r2SCAN run on Sr2Bi in I4/mmm, No. 139 finished: shear modulus = 20.5 GPa, Young modulus = 49 GPa
PBE run on Li3TlI4 in Pmn21, No. 31 finished: calculated minimum direct band gap = 3.46 eV
r2SCAN run on ScVSi in P4/nmm, No. 129 (remark: the magnetic order is undecided) finished: largest atomic magnetic moment = 0.22 μB, magnetisation μ0M = 0.14 T, modulus of the electron spin polarization P(EF) = 27 %, energy gain of the FM state over the most stable alternative spin configuration = 2.8 meV per magnetic atom
optB88-vdW run on rutile iridium oxide, (100) in-plane biaxial strain of -1.5% finished: V/N = 10.8 A^3/atom [observed: unstrained IrO2 (P42/mnm): volume = 10.68 Å³/atom (diffraction)]
PBE run on MgNiPt2 in I4/mmm finished: net spin moment = 0.27 Bohr magnetons per atom
PBEsol run on Ti2Cd in I4/mmm, No. 139, under biaxial strain of +1.6% in the (001) plane, other dimensions fixed finished: product of resistivity and electron mean free path along the c direction = 24.52 10⁻¹⁶ Ω m², strain energy Es = 6.443 meV atom⁻¹, average in-plane stress (tensile positive) = 3.524 GPa
PBEsol run on Lu2CdSe4 in Fd-3m, No. 227, (110) in-plane biaxial strain of +1% finished: V/N = 27.1 A^3/atom
SevenNet-l3i5+D3(BJ) (machine-learned potential) run on Hf2ZrS6 in C2/m, No. 12, 2D form, 2 monolayers finished: energy of cleavage = 0.40 J/m²